Computed values

[DFT (r2SCAN)] rock-salt zirconium monoarsenide: ω_log (r2SCAN) = 12.5 meV, London magnetic penetration depth of the defect-free crystal from r2SCAN = 45 nm, intrinsic coherence length ξ0 from r²SCAN = 72 nm, relative spread of the superconducting gap Δk across the Fermi surface in r2SCAN = 68 %, r2SCAN-calculated λ × mean-squared phonon energy = 196 meV²
[DFT (r2SCAN)] Ba3GeS4 (space group Cm): density = 4.08 g/cm^3, atomization energy per atom = 4.53 eV per atom
[hybrid DFT (HSE06)] Li4BaSb2 (space group P63/mmc): theoretical minimum direct band gap = 1.67 eV
[r²SCAN+rVV10] ScSbTe (space group P4/nmm): bulk modulus B0 = 71 GPa
[hybrid DFT (HSE06)] HgF2 (mercury(II) fluoride) (space group P63/mmc): theoretical minimum direct band gap = 2.56 eV
[DFT (r2SCAN)] Li3B2 (space group P-6m2): density = 1.05 g/cm^3, atomization energy per atom = 3.56 eV per atom, electronic DOS g(EF) = 0.24 per eV per atom
[PBEsol on HSE06 bands+SOC] AgAlS2 (silver aluminum disulfide) (space group P3m1): isotropically averaged electron mobility μe at 300 K = 60.35 cm²/(V s), basal-plane component of the electron mobility tensor at 300 K = 69.79 cm²/(V s), μe,∥c (300 K) = 41.47 cm²/(V s), μn (∥ stress, 300 K) = 41.47 cm²/(V s), electron mobility μe at 300 K averaged over directions normal to the stress axis = 69.79 cm²/(V s), 300 K hole mobility μp, avg. over crystal directions = 12.36 cm²/(V s)
[DFT (r2SCAN)] KTiS2 (space group P63/mmc): bulk modulus B0 = 59 GPa
[r²SCAN+rVV10] TlBi(IO3)4 (space group P21212): net spin moment = 0.00 μ_B/atom
[DFT (r2SCAN)] purple plague (AuAl2) (space group Fm-3m): mean atomic volume = 18.1 Å³ per atom [experiment: volume = 18.00 Å³/atom (diffraction)]
[DFT-PBEsol] antifluorite dilithium telluride (space group Fm-3m), under an applied pressure of 1.5 GPa: bulk modulus B0 = 33 GPa
[DFT-PBE] barrier layer of 4 nm TiN whose Σ5(210) grain boundaries are stuffed with scandium: energy of solution of a Cu atom = 0.832 eV, Cu migration barrier = 0.978 eV, GB energy = 1.63 J/m²
[DFT (LDA)] Li3Sb (trilithium antimonide) (space group Fm-3m): mean atomic volume = 16.4 Å³ per atom [experiment: volume = 17.64 Å³/atom (diffraction)]
[DFT (LDA)] ScInN2 (space group R3m), under an applied pressure of 5 GPa: electron band mass = 0.21 m_e
[DFT (r2SCAN)] NaGe2N3 (space group Cm): mean atomic volume = 12.2 Å³ per atom
[r²SCAN, from the optical spectrum] Ca2Mg5Pd3 (space group P4/mbm): Drude plasma frequency = 4.60 eV
[DFT-PBE] LaAg2In (space group Fm-3m): mean atomic volume = 23.8 Å³ per atom [experiment: volume = 22.90 Å³/atom (diffraction)]
[DFT-PBEsol] FeCoPtNi (space group Pmmm), Co-site Cu, dopant: Cu, 12.5%: density of states N(E) averaged over approximately EF ± 0.4 eV = 0.828 states/eV per atom, spin polarisation of the electronic states near the Fermi level = -41.44 %, net spin magnetization integrated over the cell = 42.98 Bohr magnetons, maximum spin magnetic moment on a single atom = 2.881 Bohr magnetons
[DFT-PBEsol] fluorite-type LaH2 (space group Fm-3m), -0.5% biaxial strain in the (001) plane: in-plane ρλ product = 16.60 10⁻¹⁶ Ω m², ρλ along the c-axis = 16.98 10⁻¹⁶ Ω m², elastic strain energy = 0.193 meV per atom, avg. in-plane stress (+ = tension) = -0.426 GPa
[DFT (r2SCAN)] PbScO2F (space group P4/mmm): net spin moment = 0.00 μ_B/atom
[DFT (r2SCAN)] AlBP2 (space group P3m1): theoretical bandgap = 0.76 eV
[r²SCAN+rVV10] Na2PdP2 (space group Cmcm): mean atomic volume = 20.9 Å³ per atom
[r²SCAN, of the electrons alone, at long wavelengths] rhombohedral sodium niobium oxide (space group R3c): n = 2.187, linear birefringence = 0.079
[DFT-PBEsol] TlScF4 (space group P4/mmm), uniaxially strained by +3% along [001], zero transverse strain: average nearest-neighbor distance = 2.190 Å, shortest Sc nearest-neighbour distance = 1.995 Å, maximum first-shell bond length around scandium = 1.998 Å
[GFN1-xTB (tight binding)] GeSi3 (space group P-4m2) (remark: doubtful: the gap is so narrow that the bands may be crossed or inverted): theoretical bandgap = 0.14 eV
[DFT-PBEsol] rock-salt sodium bromide: Voigt–Reuss–Hill shear modulus = 12.20 GPa, E_VRH = 30.81 GPa, second-order elastic constant C11 = 45.96 GPa, second-order elastic constant C12 = 9.55 GPa, second-order elastic constant C44 = 9.28 GPa [experiment: shear modulus = 11.71 GPa (rock salt, 300 K, Hill average of single-crystal elastic constants, ultrasonic pulse), Young's modulus = 30 GPa (polycrystal, 298 K), C11 = 40.1 GPa (295 K), C12 = 9.9 GPa, C44 = 9.7 GPa (rock-salt, single crystal, 293 K)]
[PET-OMAD-S (machine-learned potential)] LaPt5 (space group P6/mmm): formation energy per atom = -0.63 eV per atom
[r²SCAN+U] NaCaCo2F7 (space group Imma): maximum magnetic moment on an individual atom = 2.64 Bohr magnetons, magnetic polarization J = 0.00 T, energy of the lowest non-ferromagnetic order relative to the ferromagnetic state = -14.3 meV per magnetic atom
[r²SCAN+rVV10] HgZnAsO4 (space group P-1): mean atomic volume = 14.0 Å³ per atom
[DFT-PBEsol] Cd3MgS2Se2 (space group Cmm2) (remark: doubtful): εs = 9.4
[DFT-PBE] NaLaTe2 (space group Fd-3m): theoretical bandgap = 1.48 eV
[hybrid DFT (HSE06)] Cs3BaF5 (space group P-6m2): theoretical bandgap = 7.31 eV